DFT results

Calculations on the (001) surface plane of CsGaTe2 (cesium gallium telluride) in C2/c (top layer 2 Te, then Cs, from the bulk band edges) with r²SCAN+rVV10 yield a valence band maximum below the vacuum level of 4.37 eV.
With r2SCAN, we obtain for La2MgZnSe5 (lanthanum magnesium zinc selenide) in Cmc2_1 a La 5d orbital occupancy per atom of 1.8, a La 4f orbital occupancy per atom of 0.2, an occupied La 4f band centre relative to the VBM of -1.58 eV, a Zn 3d orbital occupancy per atom of 10, an occupied Zn 3d band centre relative to the VBM of -6.57 eV and a Se 4p orbital occupancy per atom of 4.9.
Calculations on YCuSe2 (yttrium copper selenide) in C2/m with r2SCAN yield a single-axis rms displacement u_rms (Y, 0 K) of 0.041 Å, a single-axis rms displacement u_rms (Cu, 0 K) of 0.053 Å and a single-axis rms displacement u_rms (Se, 0 K) of 0.042 Å.
Experiment gives ZrMo2O8 (Pmn21) a volume of 17.87 Å³/atom (diffraction). With PBEsol, we obtain for LT-zirconium molybdate a mean atomic volume of 18.0 A^3/atom.
Calculations on mobile electrons in Ga2Ge2O7 in C2/m with r²SCAN with spin–orbit coupling yield a 600 K Seebeck coefficient when doped to 1e+18 carriers per cubic centimeter of -422 μV K⁻¹, a 600 K Seebeck coefficient when doped to 1e+19 carriers per cubic centimeter of -230 μV K⁻¹ and a 600 K Seebeck coefficient when doped to 1e+20 carriers per cubic centimeter of -80 μV K⁻¹.
Calculations on BaCuScSe3 (barium copper scandium selenide) in Cmcm with r2SCAN yield a mean energy of the longitudinal polar phonons of 27 meV.
With r2SCAN, we obtain for Na2Li2PbO4 (sodium lithium lead oxide) in C2/m a d_NN(Li–O) of 1.91 Å, a d_NN(Pb–O) of 2.14 Å and a d_NN(Na–O) of 2.38 Å.
In experiments on Ag (cubic close-packed, Fm-3m), the density is 10.5 g/cm³. Calculations on silver in Im-3m with r2SCAN yield a length of lattice vector a of 3.268 Å, a crystallographic density D_x of 10.27 g/cc, an average nearest-neighbor distance ⟨d_NN⟩ of 2.830 Å, a shortest bond length from Ag to its first coordination sphere of 2.830 Å and a d_max from Ag to its first coordination shell of 2.830 Å.
With r2SCAN, we obtain for BaIrZnIn intermetallic in R3m a compression modulus of 58 GPa.
Calculations on Au14ZnGa intermetallic in Cmmm with r2SCAN yield a partial DOS of Au 5d states at E_F per eV and Au atom of 0.11, a partial DOS of Zn 3d states at E_F per eV and Zn atom of 0.004, a partial DOS of Ga 4s states at E_F per eV and Ga atom of 0.14 and a partial DOS of Ga 4p states at E_F per eV and Ga atom of 0.54.
With HSE06, we obtain for Ba2SnTe4 in P21/c a computed min. direct gap of 1.38 eV, a computed band gap with SOC of 1.24 eV and a computed smallest same-k valence-to-conduction gap with SOC of 1.24 eV.
Calculations on Ba5Zn5In intermetallic in P-6m2 with r2SCAN yield a mean atomic volume of 32.0 A^3/atom.
With r2SCAN, we obtain for TiNb5Pt2 intermetallic in P-4m2 a ρ × λ (worst axis) of 18.6 ×10⁻¹⁶ Ω m².
With r2SCAN, we obtain for La2CuAu intermetallic in P2_1/m a principal component of the electric field gradient at the copper site of 3.89 ×10²¹ V/m², a Cu quadrupolar asymmetry parameter η_Q of 0.05, an abs(C_Q) for Cu of 20.7 MHz and a highest nuclear quadrupole resonance frequency of copper of 10.3 MHz.
With r²SCAN+rVV10 with HSE06 band edges, we obtain for a LaMg(100) [Pm-3m] contact on BaSb2O6(10-11) [P-31m] (remark: this method failed a lab check: a barrier's change between two metals on one substrate) an n-type SBH of 0.563 eV and a p-type SBH of 4.30 eV.
With r²SCAN+rVV10 with HSE06 band edges, we obtain for an AgInSe2(101) [I-42d]/CaPdF6(01-12) [R-3] junction a valence band lineup (AgInSe2 measured from CaPdF6) of 3.46 eV and a conduction band lineup (AgInSe2 measured from CaPdF6) of -0.0942 eV.